When CsCdCl3 (Pm-3m) is measured, the volume is 28.12 Å³/atom (diffraction). When cubic CsCdCl3 (space group Pm-3m) is calculated with DFT-r2SCAN, the cell volume per atom is 29 Å^3/atom.
We ran DFT-PBEsol on ScPO4 (space group I41/amd) (on the lattice of YPO4) and found that its average nearest-neighbor distance is 1.692 Å and its mean distance d_avg of the 8 nearest atoms from the Sc site is 2.307 Å.
When MgHgCr2O8 (space group C2/m) is calculated with r2SCAN+rVV10, the orientation-averaged dn/dp is 12.46 10⁻³ per GPa, the highest photoelastic stress coefficient is 87.99 per TPa, the max. AOFM for longitudinal acoustic waves is 30.7 10⁻¹⁵ s³/kg and the largest Brillouin scattering figure of merit n⁷p²/ρv is 964 10⁻⁹ m² s/kg.
In experiments on AsS4Tl3 (Pnma), the volume is 27.39 Å³/atom (diffraction). We ran DFT-PBE on AsS4Tl3 (space group I-43m) and found that its cell volume per atom is 30 Å^3/atom.
We ran DFT-r2SCAN on Bi2AlO2F5 (space group C2/m) and found that its magnetic moment per atom is 0.0 μB/atom.
We ran r2SCAN+rVV10 on Cu3KTe2 (space group C2/m) and found that its magnetic moment per atom is 0.0 μB/atom.
We ran DFT-r2SCAN on B2MgMoZn (space group P3m1) and found that its computed bandgap energy is 0.0 eV.
We ran r2SCAN+rVV10 on LaAuCdAs2 (space group P2/m) and found that its cell volume per atom is 24 Å^3/atom.
As measured, W0.5Mo0.5Se2 (alloy, P63/mmc) has a smallest direct gap of 1.6 eV (80 K, reflectance). When ordered W0.5Mo0.5Se2 (space group P-6m2) is calculated with r2SCAN+rVV10, the computed direct band gap is 1.442 eV.
We ran DFT-r2SCAN on CuSiTi (space group Pnma) and found that its elastic shear modulus is 84 GPa and its Young's modulus (Y) is 215 GPa.
We ran DFT-PBEsol on AuScSi (space group F-43m) and found that its lowest zone-center optical phonon frequency (negative if imaginary) is 220.1 cm⁻¹, its orientation-averaged phonon thermal conductivity at 300 K is 13.27 W m⁻¹ K⁻¹ and its mean κ_lat of the monoisotopic crystal at T = 300 K is 13.37 W m⁻¹ K⁻¹.
We ran DFT-HSE06 on Na2SrIn2O5 (space group Cm) and found that its computed bandgap energy is 3.5 eV.